Within r2SCAN+rVV10, SnS<sub>2</sub>O<sub>6</sub>F<sub>2</sub> (P2<sub>1</sub>/c) is found to have a net magnetization of 0.00 μB/atom.

Within DFT-r2SCAN, LaCoN (P42/mmc) is found to have an unscreened free-carrier plasma energy ħω_p of 2.37 eV, an unscreened plasma energy (minimum over polarisation directions) of 0.35 eV, a position of the lowest plasmon resonance of 10.96 eV, a solar-weighted absorptance of an optically thick sample of 53 %, a visible light transmittance of a 10 nm film of 39 % and a hyperbolic window width of 0.04 eV.

Within r2SCAN+rVV10 and r2SCAN, Ba<sub>4</sub>Si<sub>2</sub>Te<sub>5</sub>Se<sub>3</sub> (P1) (remark: signs depend on the cell's orientation) is found to have a piezoelectric charge constant (d<sub>21</sub>) of -0.6 pC/N, a piezoelectric charge constant (d<sub>22</sub>) of 0.9 pC/N, a piezoelectric charge constant (d<sub>23</sub>) of -0.1 pC/N, a piezoelectric charge constant (d<sub>24</sub>) of -2.0 pC/N, a piezoelectric charge constant (d<sub>25</sub>) of -0.9 pC/N and a piezoelectric charge constant (d<sub>26</sub>) of 0.3 pC/N.

orthorhombic NiFe<sub>2</sub>O<sub>4</sub> (011) [spinel (111)] on rhombohedral Ba<sub>3</sub>P<sub>2</sub>O<sub>8</sub> (0001) was studied in r2SCAN+rVV10, where its shortest interfacial contact distance equals 2.80 Å and its potential step due to the interface dipole equals 1.78 eV.

SrYNO (P4/mmm) was studied in DFT-PBEsol, where its effective mass of electrons equals 0.22 m0.

LaY<sub>2</sub>Mg<sub>2</sub> (I4/mmm) was studied in DFT-r2SCAN (remark: the magnetic order is undecided), where its largest atomic magnetic moment equals 0.23 μB, its net magnetization equals 0.05 T and its magnitude of the spin polarization at the Fermi level equals 7 %.

Within DFT-PBEsol, MgAgSe<sub>2</sub>O<sub>6</sub> (C2/m) (+2.4% uniaxial strain along [100]) is found to have a lowest optical phonon frequency at Γ (imaginary shown as negative) of 98.57 1/cm.

Within DFT-r2SCAN, Rb2NaPu3O12 (#166) is found to have a net magnetization of 0.06 μB/atom.

K<sub>2</sub>Cu<sub>2</sub>MnBr<sub>6</sub> (C2/m) was studied in r2SCAN+U+rVV10, where its electron effective mass along the b axis equals 0.31 m0, its effective mass of electrons at an angle of 14° to the crystallographic c axis equals 0.50 m0 and its effective electron mass at 14° to the a* axis equals 0.55 m0.

Within DFT-r2SCAN, Ca<sub>2</sub>ZnSnO<sub>5</sub> (Cmc2<sub>1</sub>) (at 600 K) is found to have a median v<sub>g</sub> (heat carriers, lowest-κ direction) of 1.9 km s⁻¹ and a median lifetime of the phonons responsible for heat conduction along the hardest heat-flow direction of 2.4 ps.

Within DFT-r2SCAN, Ti<sub>2</sub>Pd<sub>2</sub>InSb (I-42d) is found to have a titanium electric field gradient (V<sub>zz</sub>) of -1.50 ×10²¹ V/m², an EFG asymmetry (Ti) of 0.91, a Ti NQCC (absolute value) of 8.98 MHz, a max. NQR freq. (Ti) of 1.75 MHz, an indium electric field gradient (V<sub>zz</sub>) of -0.79 ×10²¹ V/m² and an EFG asymmetry (In) of 0.00.

Within DFT-HSE06, ZnTiAs<sub>2</sub>O<sub>6</sub> (Pm) is found to have a calculated direct band gap of 4.21 eV and a calculated energy gap including spin-orbit interaction of 4.06 eV.

Within r2SCAN+rVV10, the Cr<sub>4</sub>Pd(100) surface (I4/m) is found to have a surface energy σ of 2.22 J/m2.

Within MACE-MPA-0 (machine-learned potential), tetragonal calcium titanium trioxide is found to have a mean atomic volume of 11.5 A^3/atom. In experiments on CaTiO3 (I4/mcm), the volume is 11.76 Å³/atom (298 K, diffraction).

KCrP<sub>2</sub>Se<sub>4</sub>S<sub>3</sub> (C2) was studied in r2SCAN+rVV10, where its net magnetization equals 0.00 μB/atom.

Within DFT-r2SCAN, the (100) surface of SrTiO3 (P4mm) (ending in half a plane of TiO2 over SrO, from the bulk band edges) is found to have a surface EA of 3.51 eV. In experiments on SrTiO3 (perovskite, Pm-3m), the surface electron affinity is 4.1 eV.

Within SevenNet-l3i5 (machine-learned potential), La<sub>2</sub>Rh<sub>4</sub>Si<sub>4</sub>ON (P4/mmm) (1 + 1 superlattice) is found to have a Voigt–Reuss–Hill shear modulus of 31.61 GPa, a polycrystalline Young's modulus (Hill) of 89.24 GPa, a Poisson's ratio (Voigt–Reuss–Hill average) of 0.412, an isotropic aggregate V<sub>P</sub> of 5.470 km s⁻¹, an isotropic aggregate V<sub>S</sub> of 2.119 km s⁻¹ and a θ<sub>D</sub>^el of 281.8 K.

Within r2SCAN+rVV10, K3PbCe2S6 (#12) is found to have a net magnetization of 0.00 μB/atom.

ThICl (P2<sub>1</sub>/m) was studied in r2SCAN+rVV10, where its shortest Th–Cl distance equals 2.89 Å and its shortest Th–I distance equals 3.21 Å.

Within DD-RSH-CAM, interstitial H in CaSn2F6 (P-1) is found to have a transition level (+1/-1) above E<sub>v</sub> of 3.63 eV and a transition level (+1/-1) below E<sub>c</sub> of 2.03 eV.

CaEuAl<sub>3</sub>O<sub>7</sub> (P2<sub>1</sub>) was studied in DFT-r2SCAN, where its effective mass of electrons equals 25.00 m0.

C<sub>16</sub>H<sub>14</sub>FeN<sub>2</sub>O<sub>4</sub>S (P-1) was studied in r2SCAN+rVV10, where its iron electric field gradient (V<sub>zz</sub>) equals 3.19 ×10²¹ V/m², its EFG asymmetry (Fe) equals 0.91, its sulfur electric field gradient (V<sub>zz</sub>) equals 18.2 ×10²¹ V/m², its EFG asymmetry (S) equals 0.79, its S NQCC (absolute value) equals 30.5 MHz and its max. NQR freq. (S) equals 16.8 MHz.

Sn<sub>4</sub>Pb (P-3m1) was studied in MACE-MPA-0 (machine-learned potential) (remark: without LO-TO splitting), where its ω<sub>max</sub>(Γ) equals 87 1/cm.

Within DFT-r2SCAN, Co<sub>2</sub>Pd<sub>9</sub>Au (P4/mmm) is found to have a formation energy per atom of -0.02 eV/atom.

N-type carriers in SrYAgS<sub>3</sub> (C2/m) was studied in HSE06 + SOC, where its thermopower S with 1e+18 carriers/cm³ at 900 K equals -547 μV K⁻¹, its thermopower S with 1e+19 carriers/cm³ at 900 K equals -350 μV K⁻¹ and its thermopower S with 1e+20 carriers/cm³ at 900 K equals -167 μV K⁻¹.

Mn<sub>2</sub>Ni<sub>4</sub>PtPd (Pmmm) (+2.25% biaxial strain in the (001) plane) was studied in DFT-r2SCAN, where its lattice parameter a equals 3.756 Å, its lattice constant b equals 3.779 Å, its c-axis length equals 7.193 Å, its mass per unit volume equals 10.51 g cm⁻³, its average nearest-neighbor distance ⟨d<sub>NN</sub>⟩ equals 2.599 Å and its minimum first-shell distance around Pd equals 2.599 Å.

Within r2SCAN, from the Fermi surface, YHf<sub>3</sub>N<sub>4</sub> (P6<sub>3</sub>/mmc) is found to have a direction-averaged plasma frequency of 5.28 eV.

Sm<sub>3</sub>Si<sub>6</sub>N<sub>11</sub> (P4bm) was studied in DFT-r2SCAN, where its effective mass of electrons equals 2.80 m0.

Zr<sub>4</sub>PtN<sub>2</sub> (Cmcm) was studied in DFT-r2SCAN, where its average partial charge on zirconium by Bader partitioning equals 1.60 e, its average partial charge on platinum by Bader partitioning equals -2.46 e and its average partial charge on nitrogen by Bader partitioning equals -1.97 e.

Sc<sub>6</sub>RhAs<sub>2</sub> (P-62m) was studied in DFT-r2SCAN, where its Drude plasma frequency equals 2.03 eV, its rms Fermi velocity ⟨v_F²⟩^(1/2) equals 2.59 ×10⁵ m/s, its ρ<sub>0λ</sub> product equals 32.5 ×10⁻¹⁶ Ω m², its smallest principal plasma frequency equals 1.33 eV, its largest principal plasma frequency equals 2.98 eV and its ρ<sub>0λ</sub> along the best axis equals 15.6 ×10⁻¹⁶ Ω m².

Within DFT-r2SCAN, Mg<sub>2</sub>Pt<sub>2</sub>Zn<sub>3</sub> (C2/m) is found to have a bulk modulus K of 119 GPa.

Na<sub>3</sub>Ce<sub>2</sub>TiSe<sub>6</sub> (C2/m) was studied in r2SCAN+rVV10 shifted to the HSE06 gap, where its calculated onset–gap separation (E<sub>onset</sub> − E<sub>gap</sub>) equals 0.14 eV, its direct optical absorption onset E<sub>onset</sub> at 10 μm⁻¹ equals 2.41 eV, its α at 589 nm (direct transitions only) equals 0.00 per μm and its ideal solar cell efficiency for a 0.5 μm thick absorber with direct absorption only equals 14.0 %.